First-principles data

With PBEsol, we obtain for GaAlO3 (Pmn21) (remark: doubtful) an orientationally averaged effective hole mass (harmonic average) of 2.380 m_0.
Calculations on Cs<sub>3</sub>Li<sub>3</sub>As<sub>2</sub> (P-62m) with HSE06 yield a computed lowest direct bandgap of 0.74 eV.
Calculations on ScIrTe<sub>6</sub> (R-3) with r2SCAN yield a crystal density of 6.69 g/cm³ and an E<sub>coh</sub> of 3.50 eV/atom.
Calculations on NbCuRhAl (P4mm) with PBEsol yield a lowest q = 0 optical phonon frequency ν<sub>opt</sub> (minus sign if imaginary) of 147.1 cm-1, a phonon contribution to the basal-plane electrical resistivity at 300 K of 25.65 μΩ cm, a c-axis electron-phonon resistivity at 300 K of 31.53 μΩ cm, a λ of 0.578 and an electronic mean free path at T = 300 K of 5.297 nm.
With r2SCAN, we obtain for Pb<sub>3</sub>Sb<sub>4</sub>O<sub>13</sub> (R3m) a crystal density of 7.59 g/cm³, a decomposition energy ΔE<sub>d</sub> (compound minus competing phases) of 9 meV per atom and an E<sub>coh</sub> of 4.30 eV/atom.
Calculations on CaNiZn (P6<sub>3</sub>/mmc) with r2SCAN yield a magnetic moment per atom of 0.00 μB/atom.
Calculations on SrZnOS (P63mc) with r2SCAN yield a mean atomic volume of 19.2 Å³ per atom.
With r2SCAN, we obtain for UNiGe (Pnma) a mean atomic volume of 17.9 Å³ per atom.
Experimentally, unstrained SrScCuS3 (Cmcm) has a band gap of 2.24 eV (powder, diffuse reflectance). With AM05, we obtain for SrScCuS3 (Cmcm) (on the lattice of SrLuCuS3) a computed bandgap of 0.94 eV.
With band alignment in G0W0 (on r2SCAN's bands), we obtain for the LiWSbO<sub>6</sub>(11-20) surface (P312) a surface G₀W₀ ionisation potential (IP) of 9.24 eV and an E<sub>vac</sub> − E<sub>CBM</sub> (G0W0, most stable face) of 5.43 eV.
When LaAlO3 (rhombohedral perovskite, R-3c) is measured, the static permittivity is 24.32 (0.03 K, coplanar waveguide resonator frequencies). Calculations on lanthanum aluminium oxide (I4/mcm) with r2SCAN yield a total (electronic + ionic) dielectric constant of 27.1.
With HSE06, we obtain for Cs<sub>2</sub>PtS<sub>2</sub> (Immm) a computed lowest direct bandgap of 2.74 eV.
In experiments on Sr2SiO4 (orthorhombic, Pnma), the formation enthalpy is -2305 kJ/mol, or -3.413 eV/atom (298 K). Calculations on distrontium silicate (P-3m1) with r2SCAN yield a formation enthalpy of -3.19 eV/atom.
With r2SCAN, we obtain for Li<sub>3</sub>WAl<sub>4</sub> (Im-3m) a mean atomic volume of 14.6 Å³ per atom.
With PBEsol, we obtain for ferroelectric sodium nitrite ([010], [100] shear strain component = +0.75%) a Hill-averaged shear modulus G<sub>H</sub> of 11.64 GPa, a modulus of elasticity (Hill average) of 30.49 GPa, a strain energy of 0.023 meV per atom, a τ of 0.081 GPa and a ν (Hill average) of 0.310.
With r2SCAN+rVV10, we obtain for LiBaP (P6<sub>3</sub>/mmc) a total (electronic + ionic) dielectric constant of 23.4.
With r2SCAN+rVV10, we obtain for CuPdS<sub>4</sub> (P2/m) a formation enthalpy of -0.25 eV/atom.
Calculations on a sheet of 3R-NbS2 (R3m) (1 layer) with PBE+D3(BJ) yield an average nearest-neighbour interatomic distance of 2.471 Å, a geometric thickness (center to center of the outermost atoms) of 3.133 Å and an a-axis length of 3.310 Å.
With r2SCAN+rVV10, we obtain for Rb<sub>2</sub>LiAlF<sub>6</sub> (Fm-3m) a crystal density of 4.11 g/cm³, a decomposition energy ΔE<sub>d</sub> (compound minus competing phases) of 17 meV per atom and an E<sub>coh</sub> of 4.74 eV/atom.
Calculations on PtBrCl (P-1) with HSE06+D3 yield a computed bandgap of 1.98 eV.
With PBEsol+D3(BJ), we obtain for Mg<sub>3</sub>ZnO<sub>4</sub> (Pm-3m) (-3% equibiaxial strain in (001), other strain components zero) an effective mass of electrons of 0.29 m_0.
Calculations on RbMg<sub>2</sub>PS (I4mm) with r2SCAN yield a magnetic moment per atom of 0.00 μB/atom.
Calculations on blue gold (AuIn<sub>2</sub>) with PBE yield a bulk elastic modulus of 53 GPa.
Calculations on a sheet of molybdenum(IV) selenide (parallel bilayer, Se-on-Se stacking) with LDA yield a binding energy per unit area between the two layers of 0.109 J/m2.
Calculations on O3-NaCoO2 (R-3m) with GLLB-SC yield an effective mass of electrons of 1.43 m_0.
With PBE, we obtain for HfTa<sub>2</sub>B<sub>6</sub> (P6/mmm) a magnetic moment per atom of 0.00 μB/atom.
With PBE, we obtain for Rb<sub>2</sub>NaYF<sub>6</sub> (Fm-3m) a shear modulus μ of 18.4 GPa and a Young's modulus of elasticity of 46 GPa.
Calculations on CdMn<sub>2</sub>O<sub>3</sub> (Imm2) with r2SCAN+U yield a crystal density of 5.26 g/cm³ and a decomposition energy ΔE<sub>d</sub> (compound minus competing phases) of 45 meV per atom.
Calculations on calcium thiocyanate (Pm) (start: r²SCAN) with GW (G₀W₀@r2SCAN) yield a computed bandgap of 5.84 eV.
With HSE06, we obtain for beta-Li2TiO3 (C2/c) a computed bandgap of 4.86 eV.
Calculations on CaGd2B6C3 (R-3m) with r2SCAN yield a magnetic moment per atom of 0.00 μB/atom.
Calculations on NaNi<sub>3</sub>SnS<sub>2</sub> (R-3m) with r2SCAN yield a formation enthalpy of -0.51 eV/atom.